Q: What does r2SCAN meta-GGA give for marcasite-type OsSb<sub>2</sub> (calculated at 300 K)?
A: The cubic-to-harmonic force ratio in percent at classical thermal displacements is 13, the four-phonon share of heat-carrying phonon scattering in per cent is 6 and the percentage contribution of tunneling to thermal conductivity is 0.00.

Task: estimate the PET-OMat-S (machine-learned potential) result for a (110) slab of CoPtNi<sub>2</sub>Al<sub>2</sub> (space group P4mm, #99) (4.0-Å-thick slab).
Answer: specific surface energy 1.70 J/m2

Q: What does r2SCAN meta-GGA give for YNi<sub>5</sub>P<sub>3</sub> (space group Cmcm, #63)?
A: The average Bader charge of Y is 1.78 e, the average Bader charge of Ni is 0.04 e and the average Bader charge of P is -0.66 e.

Q: What does r2SCAN meta-GGA give for YZr<sub>3</sub> (space group P4/mmm, #123)?
A: The bulk resistivity at room temperature is 64.1 μΩ-cm.

Task: estimate the r2SCAN meta-GGA result for Ag<sub>5</sub>In<sub>2</sub>O<sub>6</sub> (space group P-31m, #162).
Answer: cell volume per atom 14.1 A^3/atom

Q: What does r2SCAN+rVV10 give for C<sub>20</sub>H<sub>13</sub>Br<sub>2</sub>P (space group P-1, #2)?
A: The cell volume per atom is 11.4 A^3/atom.
Measurements on it find a volume of 11.92 Å³/atom (170 K, diffraction).

Task: estimate the MACE-MPA-0 (machine-learned potential) result for Ta2Pt2SiGe (space group Pm).
Answer: θ<sub>D</sub> from the mean sound velocity 245.0 K

Q: What does MACE-MPA-0 (machine-learned potential) give for BaRh (space group P6<sub>3</sub>/mmc, #194)?
A: The heat of formation is -0.12 eV per atom.

Task: estimate the r2SCAN meta-GGA result for YIn<sub>3</sub>GaN<sub>5</sub> (space group R3m, #160) (at the lattice parameters of ScIn<sub>3</sub>GaN<sub>5</sub>).
Answer: lowest optical-branch frequency at the BZ center (negative for an imaginary mode) 29.87 cm-1

Q: What does r2SCAN meta-GGA give for K<sub>4</sub>Na<sub>2</sub>Si<sub>6</sub>O<sub>15</sub> (space group C2/c, #15)?
A: The energy above the convex hull is 4 meV atom⁻¹, the cohesive energy E<sub>c</sub> is 5.56 eV per atom and the crystal density is 2.50 g cm⁻³.

Q: What does r2SCAN+rVV10 give for a-Si<sub>62</sub>B<sub>22</sub>C<sub>10</sub>N<sub>6</sub> (2.080 g/cm3) (remark: a learned potential made the glass; this method failed its lab check; its conductivities tend to be low)?
A: The vibrational thermal conductivity at 100 K in the Allen–Feldman model is 0.371 W/m-K, the vibrational thermal conductivity at 150 K in the Allen–Feldman model is 0.510 W/m-K, the vibrational thermal conductivity at 200 K in the Allen–Feldman model is 0.593 W/m-K, the vibrational thermal conductivity at 250 K in the Allen–Feldman model is 0.644 W/m-K, the vibrational thermal conductivity at 400 K in the Allen–Feldman model is 0.712 W/m-K and the vibrational thermal conductivity at 500 K in the Allen–Feldman model is 0.731 W/m-K.

Q: What does r2SCAN meta-GGA give for Ni<sub>12</sub>Ga<sub>7</sub>GeAs<sub>4</sub> (space group Pm, #6)?
A: The cell volume per atom is 13.3 A^3/atom.

Q: What does r2SCAN meta-GGA give for NpIr5P2 (space group Immm)?
A: The number of 6d electrons per neptunium atom in filled states is 2.7, the centre of gravity of the occupied Np 6d states with respect to the Fermi energy is -3.67 eV, the number of 5f electrons per neptunium atom in filled states is 4.0, the centre of gravity of the occupied Np 5f states with respect to the Fermi energy is -1.34 eV, the number of 5d electrons per iridium atom in filled states is 7.8 and the centre of gravity of the occupied Ir 5d states with respect to the Fermi energy is -3.64 eV.

Q: What does r2SCAN meta-GGA give for TaW<sub>5</sub>Mo<sub>4</sub> (space group P4/mmm, #123)?
A: The heat of formation is -0.04 eV per atom.

Task: estimate the r2SCAN meta-GGA result for Ca<sub>2</sub>ZnH<sub>3</sub>O<sub>3</sub>F<sub>3</sub> (space group Cm, #8).
Answer: average ε<sub>∞</sub> 2.302 and direction-averaged n(0) 1.517

Task: estimate the HSE06 hybrid DFT result for the Ba<sub>La</sub> defect in a-O<sub>60</sub>La<sub>40</sub> (mean across sites) (remark: this method failed its lab check; a learned potential made the glass).
Answer: (0/1-) acceptor level above the valence band 0.74 eV and (0/1-) acceptor level below the conduction band 4.02 eV

Task: estimate the r2SCAN meta-GGA result for Pd5AuAs (space group P4/mmm).
Answer: elastic stiffness constant C<sub>11</sub> 209 GPa, elastic stiffness constant C<sub>12</sub> 144 GPa, elastic stiffness constant C<sub>13</sub> 135 GPa, elastic stiffness constant C<sub>33</sub> 222 GPa, elastic stiffness constant C<sub>44</sub> 52.4 GPa and elastic stiffness constant C<sub>66</sub> 64.1 GPa

Q: What does r2SCAN meta-GGA give for Hf<sub>3</sub>Ni<sub>2</sub>AuZn<sub>3</sub> (space group P-62m, #189)?
A: The heat of formation is -0.46 eV per atom.

Task: estimate the HSE06 hybrid DFT result for Na<sub>2</sub>MnRuO<sub>6</sub> (space group P2<sub>1</sub>/c, #14).
Answer: theoretical minimum vertical gap between the valence and conduction bands 0.78 eV

Task: estimate the r2SCAN meta-GGA result for RaNp(PO<sub>4</sub>)<sub>2</sub> (space group C2/c, #15).
Answer: energy above the convex hull 0.0 meV atom⁻¹, cohesive energy E<sub>c</sub> 6.00 eV per atom, crystal density 6.67 g cm⁻³ and formation energy per atom including spin-orbit coupling -3.058 eV per atom

Task: estimate the r2SCAN meta-GGA result for SrGe4O9 (space group P321).
Answer: bulk modulus 100 GPa

Q: What does r2SCAN meta-GGA give for YbRu<sub>2</sub>P<sub>2</sub> (space group I4/mmm, #139)?
A: The F<sub>vib</sub>(50 K) is 42 meV atom⁻¹, the F<sub>vib</sub>(100 K) is 39 meV atom⁻¹, the F<sub>vib</sub>(200 K) is 25 meV atom⁻¹, the F<sub>vib</sub>(298 K) is 0.0 meV atom⁻¹, the F<sub>vib</sub>(600 K) is -115 meV atom⁻¹ and the F<sub>vib</sub>(1000 K) is -326 meV atom⁻¹.

Task: estimate the r2SCAN meta-GGA result for VRh<sub>6</sub>Ge (space group P4/mmm, #123).
Answer: EFG V<sub>zz</sub> (V) -2.17 ×10²¹ V/m², EFG asymmetry parameter η at the V site 0.00, absolute value of the nuclear quadrupole coupling constant of vanadium 2.73 MHz, highest V NQR frequency 0.586 MHz, EFG V<sub>zz</sub> (Ge) 0.43 ×10²¹ V/m² and EFG asymmetry parameter η at the Ge site 0.00

Q: What does r2SCAN meta-GGA give for Pr<sub>2</sub>Fe<sub>2</sub>Si<sub>2</sub>C (space group C2/m, #12)?
A: The Fe–C nearest-neighbor distance is 1.81 Å, the Fe–Si nearest-neighbor distance is 2.32 Å and the Pr–C nearest-neighbor distance is 2.70 Å.

Task: estimate the HSE06 hybrid DFT result for CaGa2Se2Te2 (space group Cccm) (+3.6% biaxial strain in the (001) plane).
Answer: cell volume per atom 30.4 A^3/atom

Q: What does HSE06 hybrid DFT give for Hg2Ta2O7 (space group Fd-3m)?
A: The theoretical bandgap energy is 2.13 eV.
Experimentally, it has a band gap of 1.8 eV (n-type electrode).

Q: What does r2SCAN+rVV10 give for C<sub>10</sub>H<sub>14</sub>B<sub>2</sub>CdCl<sub>4</sub>N<sub>2</sub>O<sub>4</sub> (space group P-1, #2)?
A: The hole mass m<sub>h</sub> at 4° off the b-axis is 10 m₀ and the m<sub>h</sub> at 14° to [100] is 17 m₀.

Task: estimate the r2SCAN meta-GGA result for CaLaAu<sub>3</sub> (space group Cmcm, #63).
Answer: real part of the dielectric function at 633 nm -5.2 and imaginary part of the dielectric function at 633 nm 9.6

Task: estimate the r2SCAN meta-GGA result for a (001) slab of perovskite CdTiO<sub>3</sub> (space group Pnma, #62).
Answer: specific surface energy 1.07 J/m2

Task: estimate the r2SCAN with HSE06 band edges result for Mg on Na's site in Na2LuMoO4(PO4) (space group Ibca) (remark: further charges may be stable).
Answer: (1+/0) donor level above the valence band 3.47 eV and (1+/0) donor level below the conduction band 2.25 eV

Q: What does r2SCAN meta-GGA give for Ca<sub>2</sub>PdPt<sub>3</sub>Si<sub>4</sub> (space group P-4m2, #115) (remark: metallic, and in good metals electrons carry most of the heat)?
A: The B/G is 3.19, the longitudinal speed of sound is 4.76 km s⁻¹, the transverse sound velocity is 2.24 km s⁻¹, the average sound speed v<sub>avg</sub> is 2.52 km s⁻¹, the Debye temperature T<sub>D</sub> is 290 K and the minimum lattice thermal conductivity κ<sub>min</sub> is 0.77 W/m-K.

Q: What does r2SCAN+rVV10 with HSE06 band edges give for Ca on Y's site in Y2Se3 (space group Fddd) (site 16g at 0.12 0.12 0.38)?
A: The (0/1-) acceptor level above the valence band is 0.04 eV and the (0/1-) acceptor level below the conduction band is 2.03 eV.